## NaH in #225
DFT (PBE) results
remark: without LO-TO splitting
highest zone-center phonon frequency: 492 cm⁻¹
measured: highest zone-centre phonon 500.3 cm⁻¹ (powder, zone-centre TO phonon)

## Ti3CN in R3m
DFT (PBEsol) results
remark: without LO-TO splitting
highest zone-center phonon frequency: 645 cm⁻¹

## rutile SnO2 in P42/mnm, -3% biaxial strain in the (001) plane
DFT (PBEsol) results
remark: without LO-TO splitting
highest zone-center phonon frequency: 787 cm⁻¹
measured: unstrained SnO2 (rutile, P42/mnm): highest zone-centre phonon 779.5 cm⁻¹ (powder, 80 K, Raman spectroscopy)

## Sr2PdO3 in #71
DFT (PBEsol) results
remark: without LO-TO splitting
highest zone-center phonon frequency: 648 cm⁻¹